First-principles data

Within r2SCAN+rVV10 with HSE06 band edges, Bi2MgO6(100) on MgCN2(01-12) is found to have a valence band lineup (Bi2MgO6 measured from MgCN2) of -1.10 eV and a conduction band lineup (Bi2MgO6 measured from MgCN2) of -5.05 eV.
Within r²SCAN, Sn2V (space group P6_222) is found to have a cell volume per atom of 19.7 A^3/atom. Experiment gives Sn2V (Fddd) a volume of 20.24 Å³/atom (diffraction).
Mn3(PO4)2 (trimanganese bis(orthophosphate)) (space group P2_1/c) was studied in r2SCAN+U, where its total magnetic moment per atom equals 0.38 μB per atom.
Within HSE, Al_Cd (next to 1 Se and 3 Te) in ordered Cd0.75Zn0.25Se0.25Te0.75 (space group Pmm2) (1/12 substitution) (remark: doubtful: it includes the strain energy of another functional's geometry) is found to have a substitutional energy of 1.20 eV.
K2B4O7 (dipotassium tetraborate) (space group P-1) was studied in r²SCAN, where its cell volume per atom equals 11.9 A^3/atom. As measured, it has a volume of 11.92 Å³/atom (diffraction).
wurtzite-derived beryllium silicon nitride was studied in AFQMC on cohesion (with the RPA's size correction), where its cohesive energy from auxiliary-field quantum Monte Carlo equals 5.92 eV atom⁻¹ and its ratio of the correlation contribution to the total cohesive energy equals 33 %.
A (102)-oriented surface of NiCu2SiS4 (space group Fmm2) was studied in r²SCAN, where its surface energy σ equals 0.68 J/m^2.
Within HSE, neutral Vac_S (site 8 of 8) in ordered Mg0.25Hg0.125Zn0.625S (space group P3m1) (64 atoms/cell) is found to have a computed largest gap near E_F of 2.103 eV and a computed E_LUMO − E_HOMO of 2.103 eV.
Electrons in MoTeO6 (space group R-3) was studied in HSE06 with spin–orbit coupling, where its Seebeck coefficient at 300 K and a carrier concentration of 1e+18 cm⁻³ equals -537 uV/K, its Seebeck coefficient at 300 K and a carrier concentration of 1e+19 cm⁻³ equals -340 uV/K, its Seebeck coefficient at 300 K and a carrier concentration of 1e+20 cm⁻³ equals -158 uV/K and its Seebeck coefficient at 300 K and a carrier concentration of 1e+21 cm⁻³ equals -45 uV/K.
orthorhombic zinc monoarsenide was studied in HSE12s, where its computed direct gap E_g,dir equals 1.489 eV.
Within r²SCAN, a (101)-oriented surface of Pd4Mn (space group I4/m) (terminated by half a layer of Mn, with Pd beneath) is found to have a vacuum work function of 4.47 eV.
V3O5F (space group C2/m) was studied in r2SCAN+U, where its formation enthalpy equals -2.59 eV atom⁻¹.